Calculated properties

RbGd₂CuS₄ (Cmcm, orthorhombic) (at 600 K) was studied in DFT (r2SCAN), where its size of cubic forces relative to harmonic forces in per cent for classical thermal motion equals 29, its percent of heat-carrying phonon scattering due to four-phonon processes equals 20 and its coherence contribution to lattice thermal conductivity in percent equals 13.

CdHg₄Se₂Te₃ (I-4m2, tetragonal) was studied in HSEsol, where its calculated band gap E_g equals 0.00 eV.

Within DFT (r2SCAN), Ca₃Mg₇Ag₂ (R-3m, rhombohedral) is found to have a spectral extent of optical hyperbolicity of 0.00 eV and an average interband ε₂ between 800 and 2500 nm of 35.

Experiment gives LiAlSe2 (Pna21) a band gap of 3.6 eV (powder, optical band gap). Within rSCAN, lithium aluminum selenide (LiAlSe₂) (P-4m2, tetragonal) is found to have a calculated band gap E_g of 2.78 eV.

Ga₂GeSe (I-42d, tetragonal) was studied in DFT (r2SCAN) (remark: without LO-TO splitting), where its highest phonon wavenumber at q = 0 (without LO–TO splitting) equals 297 cm^-1.

Within EAM (force field), hcp silver (P6₃/mmc, hexagonal) (+2% biaxial strain in the (11-20) plane, other dimensions held) is found to have a strain-induced change in total energy of 9.037 meV atom⁻¹ and a direction-averaged in-plane stress σ_ip (positive for tension) of 4.093 GPa.

Hf₂GaN (R-3m, rhombohedral) was studied in DFT (r2SCAN), where its L* (CIELAB colour) equals 79, its CIELAB red-green coordinate a* equals 2, its b* (CIELAB color) equals -1 and its chroma C* equals 3.

Within DFT (LDA), GeC₂O₄ (C2/c, monoclinic) is found to have a bulk modulus B_0 of 17 GPa.

AlGe2Te (P-3m1) (carriers: both) was studied in HSE06 with spin-orbit coupling where it matters, over all directions, where its electron effective mass m* equals 0.16 m₀.

Within r²SCAN+rVV10, Sr2ZnSbN (P21/m) (at 600 K) is found to have a lattice thermal conductivity of 1.5 W/m·K, a κ_L (isotopically pure) of 1.6 W/m·K, a lattice thermal conductivity at a crystallite size of 100 nm of 1.3 W/m·K, a phonon thermal diffusivity D_ph of 0.95 mm²/s, a constant-volume heat capacity of 1.64 MJ/(m³ K) and a heat-capacity-weighted anharmonic phonon linewidth as a percentage of frequency of 4.8.

Within DFT (r2SCAN), LaMg₂Cu₂ (I4/mmm, tetragonal) is found to have a reflectivity for light of wavelength 450 nm of 51 %, a reflectivity for light of wavelength 550 nm of 69 %, a reflectivity for light of wavelength 633 nm of 70 % and a reflectivity for light of wavelength 650 nm of 70 %.

IrPd₃As₈ (R-3, rhombohedral) was studied in DFT (r2SCAN), where its elastic tensor component C15 equals 2.3 GPa.